Simulation summary

Crystal	Symmetry	Case	experiment	Method	Remark	Result
Mn2Cl2BrI	Cm, monoclinic	up-up-down spin configuration	-	DFT-LDA	-	maximum spin magnetic moment on a single atom 4.402 Bohr magnetons; energy relative to the ferromagnetically initialized state -24.61 meV per Mn atom
MnSn3O8	R-3m, rhombohedral	using the MnPt3O8 cell parameters	-	rev-vdW-DF2	-	maximum spin magnetic moment on a single atom 2.785 Bohr magnetons; median optical excitation energy 5.587 eV
CaV2O5	Pmmn, orthorhombic	-	-	DFT (r2SCAN)	-	maximum spin magnetic moment on a single atom 0.768 Bohr magnetons
FeCl2	-	freestanding sheet	-	HSEsol	-	maximum spin magnetic moment on a single atom 3.643 Bohr magnetons
CoIn2S4	I-4, tetragonal	-	-	hybrid DFT (HSE06)	-	maximum spin magnetic moment on a single atom 2.478 Bohr magnetons
NdCu2BiO2Se2	P4mm, tetragonal	-	-	HISS	-	maximum spin magnetic moment on a single atom 2.961 Bohr magnetons
FeNiHf2O6	R3	-	-	hybrid DFT (HSE06)	-	maximum spin magnetic moment on a single atom 3.691 Bohr magnetons
ScTi2NbO7	Cmcm, orthorhombic	using the Lu2ScNbO7 cell parameters	-	hybrid DFT (HSE06)	-	maximum spin magnetic moment on a single atom 0.875 Bohr magnetons
Ba2Cu2Cr2TeS5	Pm, monoclinic	-	-	HSEsol	-	maximum spin magnetic moment on a single atom 3.079 Bohr magnetons
PtMnS4	P2/m, monoclinic	-	-	DFT (PBEsol)	not the ground state	maximum spin magnetic moment on a single atom 2.877 Bohr magnetons
BaCeCo2O6	P4/mmm, tetragonal	pressure: 2 GPa	-	hybrid DFT (HSE06)	doubtful	maximum spin magnetic moment on a single atom 0.007 Bohr magnetons
Sr2CoZnO2Se2	P3m1	-1.5% uniaxial strain along [11-20]	-	LC-ωPBE	not the ground state	maximum spin magnetic moment on a single atom 2.571 Bohr magnetons
Tl2VCl6	Fm-3m, cubic	-	-	optB86b-vdW+U	-	maximum spin magnetic moment on a single atom 1.313 Bohr magnetons
A-Gd2O3	-	-	-	DFT (PBEsol)	-	maximum spin magnetic moment on a single atom 6.778 Bohr magnetons
Cu3Au-type MnPt3	-	spin arrangement: tetrahedral	MnPt3 (Pm-3m): ordered moment 3.6 μB (for Mn, 77 K, neutron diffraction with magnetization)	AM05	-	maximum spin magnetic moment on a single atom 3.618 Bohr magnetons
MgMnSe2	P-4m2, tetragonal	biaxial ε∥ = +2%, (001) plane	-	PBEsol+SOC	-	maximum spin magnetic moment on a single atom 4.281 Bohr magnetons; maximum absolute m_orb over all atomic sites 0.013 Bohr magnetons